DFT results

r²SCAN+U predicts that K2CrI4F [No. 123] has an E_f of -1.5 eV/atom.
HSE06 hybrid DFT gives KNbTe2 [No. 187] a computed band gap of 1.0 eV.
WC predicts that RuMo [No. 164] has an average DOS within approximately ±0.2 eV of the Fermi level of 0.884 states/eV per atom and a mean Fermi speed of 4.442 10⁵ m/s.
SevenNet-0 (machine-learned potential) gives a neutral Co-on-Ni antisite defect in CoNiSi4 [No. 59] (24-atom simulation cell, with respect to the elemental phases) a ΔE_f of -0.3 eV.
EAM (force field) predicts that B2 cobalt monoaluminide (uniaxial strain ∥ [110]: +2.25%) (remark: without LO-TO splitting) has a highest phonon wavenumber at q = 0 (without LO–TO splitting) of 387 1/cm.
DFT (PBEsol) gives ScYN2 [No. 160] an E_f of -1.6 eV/atom.
r²SCAN, for the best-conducting or the mean polarisation predicts that Zr2PtGa2 [No. 127] has an energy ħω_pl of the lowest plasma resonance (highest-conductivity or mean polarisation) of 15.09 eV.
r2SCAN meta-GGA predicts that OsSeS [P213] has an E_f of -0.4 eV/atom.
r2SCAN meta-GGA gives B2 MgAu [Pm-3m] an average DOS within approximately ±0.4 eV of the Fermi level of 0.259 states/eV per atom.
r²SCAN+rVV10 gives SnWO4 (tin(II) tungstate) [No. 15] a V/N of 14 Å³/atom. As measured, SnWO4 (Pnna) has a volume of 13.65 Å³/atom (diffraction).
r²SCAN+rVV10 gives Ag3GaI4 [No. 221] a ρ_calc of 6.44 g/cm^3, an energy relative to competing phases of 123 meV per atom, a cohesive energy of 2.53 eV/atom and a density of states at the Fermi energy of 0.05 per eV per atom.
r²SCAN+U predicts that SrMnFe3O7 [Cc] has a computed minimum vertical gap between the valence and conduction bands of 1.63 eV.
DFT (PBE) gives RbAlO2 (rubidium aluminate) [No. 92] a ρ_calc of 3.71 g/cm^3 and a cohesive energy of 5.12 eV/atom.
DFT (PBEsol) gives TiWC2 [P-6m2] an average DOS within approximately ±0.2 eV of the Fermi level of 0.524 states/eV per atom.
DFT (PBEsol) predicts that cubic rhenium(VI) oxide (at 5 gigapascals) has a softest optical mode frequency at q = 0 (negative if unstable) of 370.1 1/cm.
DFT (PBEsol) predicts that Ca3PCl3 [No. 221] (+3% biaxial strain parallel to (001)) has a V/N of 27 Å³/atom. In the lab, unstrained Ca3PCl3 (Pm-3m) shows a volume of 26.22 Å³/atom (diffraction).
PET-MAD-S 1.6+D3(BJ) (machine-learned potential) predicts that ordered In0.5Al0.5P [No. 156] has a softest optical mode frequency at q = 0 (negative if unstable) of 77.22 1/cm, a direction-averaged lattice contribution to the thermal conductivity at room temperature of 39.86 W/mK, a lattice thermal conductivity κ_⊥ (normal to c) at room temperature of 45.58 W/mK, a κ_L,c(300 K) of 28.42 W/mK and a κ_l,avg (300 K, no isotope scattering) of 40.02 W/mK.
r2SCAN meta-GGA gives Zr6NiAl2 [P-62m] a V/N of 20 Å³/atom.
r2SCAN meta-GGA gives MgMo2S4 [P-1] a magnetic moment of 0.0 Bohr magnetons per atom.
r2SCAN meta-GGA gives NaInSnO4 [No. 62] a compression modulus of 118 GPa.
r2SCAN meta-GGA gives TaCrGe [No. 189] a G-modulus of 92.9 GPa and a Young's modulus of elasticity of 233 GPa.
r²SCAN+rVV10 gives Cs2CeI4Br2 [No. 139] a magnetic moment of 0.0 Bohr magnetons per atom.
WC predicts that BeZnS2 [No. 156] has a hole effective mass (harmonic mean over directions) of 0.544 mₑ.
HSE06+D3 gives TaSe2Br2 [No. 12] a magnetic moment of 0.0 Bohr magnetons per atom.
r²SCAN, for the best-conducting or the mean polarisation predicts that Ca2PdAs [No. 225] has a photon energy at which the imaginary part of the interband dielectric function reaches 1 (highest-conductivity polarization or polarization average) of 0.67 eV and an energy ħω_pl of the lowest plasma resonance (highest-conductivity or mean polarisation) of 10.81 eV.
r2SCAN meta-GGA predicts that Rb2Ti2O5 (rubidium dititanate) [No. 12] has a magnetic moment of 0.0 Bohr magnetons per atom.
SevenNet-l3i5 (machine-learned potential) predicts that InAlGa2O6 [No. 8] has a softest optical mode frequency at q = 0 (negative if unstable) of 88.23 1/cm.
the Bethe-Salpeter equation (on r²SCAN's bands, from HSE06's gap) predicts that NaBeAsO4 [I-4] (gap: HSE06) has an optical gap (first bright exciton, based on the HSE06 fundamental gap) of 5.68 eV.
DFT (PBE) gives Cu2InAlO4 [No. 10] (remark: doubtful) a static dielectric constant ε_0 of 10.
r2SCAN meta-GGA predicts that CuAuSe4 [P21/m] has a V/N of 23 Å³/atom. Experiment gives CuAuSe4 (P21/m) a volume of 21.67 Å³/atom (diffraction).
r2SCAN meta-GGA predicts that YNpO4 [No. 166] has a stabilisation of the most favourable collinear or non-collinear magnetic structure with respect to FM of 86 meV per magnetic atom.
r2SCAN meta-GGA gives RbInClF3 [No. 63] a magnetic moment of 0.0 Bohr magnetons per atom.